Rb4K2SbAs (P-6m2) by r2SCAN+rVV10 -> volume per atom 42.7 A^3/atom
Mn-Fe-Pt-Pd compound MnFe₂Pt₂Pd (P4/mmm, no. 123) by r2SCAN -> volume per atom 14.2 A^3/atom
Nb-W compound NbW₇ (P4/mmm, no. 123), P = 4 GPa by GFN1-xTB (tight binding) -> volume per atom 16.5 A^3/atom
barium zinc antimonide (BaZnSb₂) (P4/nmm, no. 129) by MACE-MPA-0 (machine-learned potential) -> volume per atom 31.2 A^3/atom
H₄Hg₂N₂BrCl (Pmm2, no. 25) by MACE-MPA-0+D3(BJ) (machine-learned potential) -> volume per atom 16.3 A^3/atom
NaCaCO₃F (P6̄m2, no. 187) by PBEsol -> volume per atom 13.3 A^3/atom
C₆H₆Br₂Cl₂CuN₄ (C2/c, no. 15) by r2SCAN+rVV10 -> volume per atom 13.9 A^3/atom [measured: volume = 14.90 Å³/atom (295 K, diffraction)]
Cs3P2 (C2/c) by r2SCAN+rVV10 -> volume per atom 37.3 A^3/atom